{"formula": "InAs (indium(III) arsenide)", "xc": "r2SCAN+rVV10", "modulus of rigidity [GPa]": 28.6, "Young's modulus E [GPa]": 74, "expt.": "shear modulus = 29.5 GPa (isotropic average of measured elastic constants), Young's modulus = 74 GPa"}
{"formula": "C₉H₇Cl₂NO", "sg": "P1̄", "xc": "r2SCAN+rVV10", "abs(CQ) for N [MHz]": 1.23, "highest ν_NQR(N) [MHz]": 0.946}
{"formula": "Ba₃NF₃", "sg": "P2₁/m", "xc": "r²SCAN", "single-crystal elastic constant C44 [GPa]": 22.4, "single-crystal elastic constant C55 [GPa]": 14.8, "single-crystal elastic constant C66 [GPa]": 27.4, "single-crystal elastic constant C15 [GPa]": -7.8, "single-crystal elastic constant C25 [GPa]": -1.0, "single-crystal elastic constant C35 [GPa]": -0.8}
{"formula": "Rb₂SrAs₂O₇", "sg": "C2/c", "xc": "r²SCAN", "E_hull [meV/atom]": 0.0, "cohesive energy of the solid [eV/atom]": 4.46, "volumetric mass density [g/cm³]": 4.09}
{"formula": "YScPTe", "sg": "R3m", "xc": "r²SCAN", "Vzz(P) [×10²¹ V/m²]": 0.05, "ηQ(P)": 0.00, "Vzz(Te) [×10²¹ V/m²]": 5.04, "ηQ(Te)": 0.00}
{"formula": "Ca3Pd3Cu2", "sg": "Cmcm", "xc": "r²SCAN", "Drude plasma frequency [eV]": 3.60, "Fermi-surface rms average of vF [×10⁵ m/s]": 5.21, "product of electrical resistivity ρ and carrier mean free path λ [×10⁻¹⁶ Ω m²]": 21.1, "minimum unscreened plasma frequency [eV]": 3.21, "maximum plasma frequency [eV]": 3.98, "ρ0λ along the best axis [×10⁻¹⁶ Ω m²]": 19.1}
{"formula": "HfNb₂", "sg": "I4/mmm", "xc": "r²SCAN", "DOS at EF with SOC [per eV per atom]": 1.32, "spin-orbit-corrected cohesive energy E_coh [eV/atom]": 6.21}
{"formula": "film of cubic YSe(100) on orthorhombic Sr₂Sn(001)", "xc": "r2SCAN+rVV10 with HSE06 band edges", "remark": "this method failed a lab check: a barrier's change between two metals on one substrate", "barrier height ΦBn [eV]": 0.38, "barrier height ΦBp [eV]": 0.15}
{"formula": "chalcopyrite ZGP", "case": "Zn monovacancy (VZn)", "xc": "r2SCAN with HSE06 band edges", "remark": "further charges may be stable", "zero-phonon line energy E_ZPL for capture of an electron by the defect with charge +1 [eV]": 1.36, "lattice reorganization energy λ (e⁻ capture, initial q = +1) [eV]": 0.23, "average phonon energy for electron capture in charge state +1 [meV]": 27, "lower-bound estimate of the Huang–Rhys parameter S for electron trapping in charge state +1": 8.5, "classical barrier height Eb for radiationless electron capture at defect charge +1 [eV]": 1.39, "peak photon energy emitted if electron capture by the +1 charge state is radiative [eV]": 1.13}
{"formula": "Ag₂AuIn", "sg": "I4̄m2", "xc": "r²SCAN", "Drude plasma frequency [eV]": 8.70, "Fermi-surface rms average of vF [×10⁵ m/s]": 14.1, "product of electrical resistivity ρ and carrier mean free path λ [×10⁻¹⁶ Ω m²]": 9.26, "minimum unscreened plasma frequency [eV]": 8.43, "maximum plasma frequency [eV]": 9.21, "ρ0λ along the best axis [×10⁻¹⁶ Ω m²]": 8.28}
{"formula": "delta-AuSn", "sg": "P63/mmc", "case": "-0.5% uniaxial strain along [0001]", "xc": "r²SCAN", "lowest zone-centre optic mode frequency (negative when imaginary) [cm⁻¹]": 48.18}
{"formula": "TbFe₄Al₈", "sg": "I4/mmm", "xc": "r²SCAN", "volumetric mass density [g/cm³]": 5.23, "decomposition energy (negative if stable) [meV/atom]": -27, "DOS(EF) [per eV per atom]": 0.48}